Simulation summary

Compound	Symmetry	System	experiment	Method	Remark	Result
orthorhombic LiSbSe₂	Pnma, orthorhombic	neutral antimony vacancy	-	r2SCAN+rVV10	-	vacancy-induced change in total magnetic moment 1 Bohr magnetons
hexagonal silver copper silicide AgCuSi	P6̄m2, hexagonal	-	-	DFT-PBEsol	-	lowest zone-center optical phonon frequency (negative if imaginary) 73.22 cm⁻¹
CrMnAl2	P4mm	-	-	DFT-PBEsol	-	θ_D from elastic constants 685.0 K
orthorhombic C₂IrN₇Sr₆	P2₁2₁2, orthorhombic	-	-	DFT-r2SCAN	-	hull distance 0.0 meV per atom; cohesive energy 5.02 eV per atom; D_calc 4.95 g/cm3; formation energy with SOC -0.857 eV per atom
monoclinic copper cadmium gallium sulfide CuCdGaS₃	Cm, monoclinic	holes in the valence band	-	r2SCAN+SOC	The undoped crystal's own electrons and holes change the coefficient by 10 μV/K or more up to 10¹⁸ per cm³ at 600 K and up to 10¹⁹ at 900 K, and the second set's often at heavier doping and lower temperature too. Those values, of which some even have their sign reversed, hang on the gap, and on giving electrons and holes the same relaxation time. r2SCAN usually makes a gap too narrow. HSE06 gives these bands a gap of 1.42 eV	maximum PF/τ at 300 K 13 ×10¹⁰ W/(m K² s); maximum PF/τ at 600 K 23 ×10¹⁰ W/(m K² s); maximum PF/τ at 900 K 31 ×10¹⁰ W/(m K² s)
Ca2Pt4CuAs3	P-4m2	-	-	DFT-r2SCAN	-	ΔE_f -0.8 eV per atom
tetragonal Lu₂Cu₂In intermetallic	P4/mbm, tetragonal	-	-	DFT-r2SCAN	-	PDOS(E_F) of lutetium 5d orbitals per eV per atom of Lu 1.01; PDOS(E_F) of lutetium 4f orbitals per eV per atom of Lu 0.003; PDOS(E_F) of copper 3d orbitals per eV per atom of Cu 0.090; PDOS(E_F) of indium 5s orbitals per eV per atom of In 0.019; PDOS(E_F) of indium 5p orbitals per eV per atom of In 0.43
tetragonal Mn₂MoGa intermetallic	P4/mmm, tetragonal	-	-	DFT-r2SCAN	-	average Bader charge of Mn 0.27 e; average Bader charge of Mo -0.09 e; average Bader charge of Ga -0.44 e
tetragonal Ba₂CoO₆Sb	I4/mmm, tetragonal	calculated at 600 K	-	r2SCAN+U	-	lattice thermal conductivity along the a axis 2.3 W/m·K; b-axis lattice thermal conductivity 2.3 W/m·K; c-axis phonon thermal conductivity k_ph 3.4 W/m·K
rhombohedral SrLa₂Ni₉ intermetallic	R3̄m, rhombohedral	neutral strontium antisite on the lanthanum site, 36 atoms per supercell	-	DFT-PBEsol	doubtful	total magnetization of the cell 3.871 Bohr magnetons
cubic BaSrZnIn intermetallic	F4̄3m, cubic	-	-	DFT-r2SCAN	-	imaginary part of the interband dielectric function at 0.5 eV 25; imaginary part of the interband dielectric function at 0.75 eV 46; imaginary part of the interband dielectric function at 1 eV 24; imaginary part of the interband dielectric function at 1.25 eV 20; imaginary part of the interband dielectric function at 1.5 eV 14; imaginary part of the interband dielectric function at 2 eV 16
monoclinic sodium hexafluorogallate	P2₁/c, monoclinic	holes in the valence band	-	r2SCAN+SOC	The holes are so heavy that they may hop rather than move in bands, which the calculation assumes	maximum PF/τ at 300 K 3.9 ×10¹⁰ W/(m K² s); maximum PF/τ at 600 K 3.6 ×10¹⁰ W/(m K² s); maximum PF/τ at 900 K 3.7 ×10¹⁰ W/(m K² s)
monoclinic europium scandium telluride EuSc₂Te₄	P2/m, monoclinic	-	-	DFT-HSE06	-	computed E_gap 0.5 eV
hexagonal niobium gold carbide Nb₄AuC₃	P6₃/mmc, hexagonal	-	-	DFT-r2SCAN	-	Poisson's ratio 0.33; D_calc 9.56 g/cm3; bulk modulus B 243 GPa
RbMgNpBr6	P-31c	-	-	r2SCAN+rVV10	-	magnetic moment 0.4 Bohr magnetons per atom
monoclinic MnO₆TeZn₂	C2/c, monoclinic	-	-	r2SCAN+U	-	max. atomic-sphere spin moment m_s 4.20 Bohr magnetons
Dion–Jacobson Ba₂CsNb₃O₁₀	-	-	-	DFT-r2SCAN	-	frequency-pressure slope of the highest phonon mode 5.7 cm-1/GPa; Gruneisen parameter of the highest phonon mode 0.49; lowest mode Grüneisen constant from 50 cm-1 upwards -0.02; incompressibility 83 GPa
monoclinic Cl₂HgO₂PbSn	Cm, monoclinic	-	-	DFT (LDA)	doubtful: it includes the strain energy of another functional's geometry	energy relative to the composition-weighted average of Pb₂HgO₂Cl₂ and Sn₂HgO₂Cl₂ in their C2/m forms -5.184 meV per atom
cubic cobalt disulfide	Pa3̄, cubic	-	-	DFT-r2SCAN	-	⟨V_Bader⟩(Co) 9.8 Å^3; ⟨V_Bader⟩(S) 16.2 Å^3
hexagonal Zr₃IrGa₅ intermetallic	P6̄2m, hexagonal	-	-	DFT-r2SCAN	-	lightness in the CIE L*a*b* color space 77; CIE 1976 a* coordinate -2; b* 1; metric chroma C*_ab 2
tetragonal yttrium orthovanadate	I4₁/amd, tetragonal	-	volume = 13.28 Å³/atom (diffraction)	HSEsol	-	atomic volume 13 Å^3/atom
monoclinic strontium zirconate	C2/c, monoclinic	(010) surface plane, 10.0 Å thick	-	r2SCAN+D3(BJ)	-	CBM depth below vacuum 1.3 eV
rhombohedral scandium yttrium aluminum nitride Sc₃Y₂Al₂N₇	R3m, rhombohedral	-	-	PET-OMAD-S (machine-learned potential)	-	single-crystal elastic constant C44 119.5 GPa; polycrystalline Poisson's ratio ν (Hill average) 0.238; v_L (polycrystal) 8.550 km s⁻¹; polycrystalline transverse sound velocity 5.014 km s⁻¹; θ_D from elastic constants 739.5 K
cubic magnesium palladium phosphide Mg₂Pd₂₁P₆	Fm3̄m, cubic	-	-	DFT-r2SCAN	-	unscreened Drude plasma energy 2.62 eV; lowest plasmon frequency 16.93 eV; plasmonic quality factor −ε_1/ε_2 at 633 nm 0.32; solar absorptivity of the opaque material 41 %; luminous transmittance of a 10 nm thick film 28 %; mean imaginary part of the interband dielectric function from 800 to 2500 nm 43